DFT results

* BiLaBa₂O₆ (C2/m): DFT (r2SCAN) magnitude of e²qQ/h at the La site 19.4 MHz, position of the highest-frequency peak in the lanthanum NQR spectrum 4.02 MHz, Vzz at the Bi nucleus -1.61 ×10²¹ V/m², quadrupole asymmetry parameter for bismuth 0.51, magnitude of e²qQ/h at the Bi site 16.4 MHz, position of the highest-frequency peak in the bismuth NQR spectrum 2.68 MHz
* CdBa₂N₂ (I4/mmm), neutral point defect V(N), N-rich: DFT (r2SCAN) formation energy E_f 0.3 eV
* Ta(110) (Im3̄m) on top of AlGaAs₂(100) (P4̄m2) [zincblende (110)]: r2SCAN+rVV10 (remark: this method failed a lab check: work of separation) work of interfacial separation 2.73 J/m^2
* InZn₂NaCl₆ (C2/c): r2SCAN+rVV10 volume per atom 27 Å³ per atom
* Ir5CuGa4 (P4/mmm): DFT (r2SCAN) ΔEf -0.3 eV atom⁻¹
* PuTlRbCl₆ (P3̄1c): r2SCAN+rVV10 ΔEf -2.0 eV atom⁻¹
* ordered Sn₀.₈₇₅Ge₀.₁₂₅O₂ (Immm): DFT (r2SCAN) bulk elastic modulus 210 GPa
* HfAl₂Ba₃O₈ (P3̄m1): DFT (r2SCAN) per-atom electron population of the occupied O(2p) states 5.2, mean energy of the filled oxygen 2p states measured from the valence band edge -2.25 eV
* KTeF₅ (potassium pentafluorotellurate(IV)) (Pbcm): hybrid DFT (HSE06) calculated electronic band gap 6.9 eV
* Sn₂Ag₂ScY(0001) surface (P3m1), Y termination above Sn and, on the other side, Ag termination above Sn and Sc: DFT (r2SCAN) average surface formation energy 1.36 J/m^2, isotropic part of the mean tensile surface stress 0.4 N/m
* Ni₄ScAs₂ (P4₂/mnm): DFT (r2SCAN) (remark: metallic, and in good metals electrons carry most of the heat) electronic part of the thermal conductivity at 300 K derived from the electrical resistivity via the W–F law 20 W/m-K, ratio of bulk modulus to shear modulus 2.60, vl 5.75 km/s, sound velocity vT (shear mode) 2.90 km/s, Debye-averaged speed of sound 3.25 km/s, Debye temperature TD 410 K, theoretical minimum κL 1.2 W/m-K
* CdBeGe₂P₄ (I4̄), point defect Mn(Ge), site 2d at 0 0.5 0.75, in the growth that favours it most: r2SCAN with HSE06 band edges formation energy (charge -1, Fermi level at VBM) 1.76 eV, formation energy (charge -2, Fermi level at VBM) 3.23 eV
* Zn₃Fe (R3̄m): DFT (r2SCAN) shear elastic modulus 57 GPa, elastic modulus (E) 148 GPa
* CdZn₈Se₉ (Cm), close pair: DFT (PBEsol) calculated max. energy gap near EF 1.024 eV, calculated occupied-unoccupied gap 1.024 eV
* K₂PbCu(NO₂)₆ (potassium lead copper hexanitrite) (Fmmm): DFT (r2SCAN) bulk elastic modulus 35 GPa
* Cd2Zn3S5 (Cm), (010) surface, 3.9 Å film: DFT (PBEsol) surface electron affinity χ 3.6 eV
* eitelite Na₂MgC₂O₆: LAK, Reuss's bound, as under hydrostatic pressure bulk elastic modulus 84 GPa; vs observed: bulk modulus = 71.1 GPa (single crystal, synchrotron single-crystal XRD in a diamond-anvil cell to 13.7 GPa)
* MoAl₂O₆ (P4₂/mnm), point defect Al(Mo): DD-RSH-CAM (2-/3-) level relative to the valence band maximum 2.01 eV, (2-/3-) level's depth below the conduction band minimum 1.03 eV
* alpha-Bi₂O₅Se, point defect V(O), site 4a at 0 0 0.25: r2SCAN+rVV10 with HSE06 band edges (remark: further charges may be stable) (2+/0) level relative to the valence band maximum 2.68 eV, (2+/0) level's depth below the conduction band minimum 1.38 eV
* OsSeS (R3): hybrid DFT (HSE06) calculated electronic band gap 0.6 eV
* PdBiSe (F4̄3m): DFT (r2SCAN) volume per atom 23 Å³ per atom
* BaNiO3-type barium zirconium selenide: r2SCAN+SOC (remark: The undoped crystal's own electrons and holes change the coefficient by 10 μV/K or more up to 10¹⁹ per cm³ at 300 K, up to 10²⁰ at 600 K and up to 10²⁰ at 900 K, and the second set's often at heavier doping and lower temperature too. Those values hang on the gap, and on giving electrons and holes the same relaxation time. r2SCAN can close a real gap. HSE06 gives these bands a gap of 0.02 eV) intrinsic Seebeck coefficient at 300 K 26 μV K⁻¹, intrinsic Seebeck coefficient at 600 K 4 μV K⁻¹, intrinsic Seebeck coefficient at 900 K 4 μV K⁻¹
* AlZnIr₂Fe₂Ti₂ (P4̄m2): DFT (r2SCAN) Fermi-level DOS including spin-orbit effects 0.24 per eV per atom, SOC-corrected cohesive energy 5.12 eV atom⁻¹
* TiCs₃F₇ (P4/mbm), CB electrons: r2SCAN+SOC (remark: The electrons are so heavy that they may hop rather than move in bands, which the calculation assumes) thermopower at 600 K for a doping level of 1e+18 cm⁻³ -860 μV K⁻¹, thermopower at 600 K for a doping level of 1e+19 cm⁻³ -662 μV K⁻¹, thermopower at 600 K for a doping level of 1e+20 cm⁻³ -463 μV K⁻¹, thermopower at 600 K for a doping level of 1e+21 cm⁻³ -262 μV K⁻¹
* InScY₂S₆ (R3): DFT (r2SCAN) E above hull 52 meV atom⁻¹, cohesive energy per atom 5.14 eV atom⁻¹, crystal density 3.75 g/cm^3
* CaBaSbI (R3̄m): r2SCAN+rVV10 shifted to the HSE06 gap refractive index at 589 nm (E ⊥ c) 2.66, refractive index along the c axis at 589 nm 2.56
* Rh₃Ca₂Ge(0001) surface (R3̄m): DFT (r2SCAN) surface formation energy 1.3 J/m^2
* Si₅O(PO₄)₆ (silicon oxide phosphate) (R3̄), point defect Al(Si), site 6c at 0 0 0.43, in the growth that favours it most: r2SCAN with HSE06 band edges (remark: further charges may be stable) formation energy (charge 0, Fermi level at VBM) 1.75 eV, formation energy (charge -1, Fermi level at VBM) 3.47 eV
* 2D heterostructure ZrS₂/MoSe₂: r2SCAN+rVV10 with HSE06 band edges barrier height for electrons going from MoSe₂ to ZrS₂ -1.13 eV
* AgRu₄Nb₃ (I4/mmm): PET-OMat-S (machine-learned potential) ΔEf -0.1 eV atom⁻¹
* Mg5In6 (C2/m): DFT (r2SCAN) per-atom electron population of the occupied In(5s) states 1.4, centroid of the occupied In 5s PDOS (EF = 0) -5.21 eV, per-atom electron population of the occupied In(5p) states 2.5, centroid of the occupied In 5p PDOS (EF = 0) -2.99 eV
* Sc2Cu3Si (P63/mmc): DFT (r2SCAN) imaginary part of the interband dielectric function at 3 eV 11, imaginary part of the interband dielectric function at 5 eV 8.5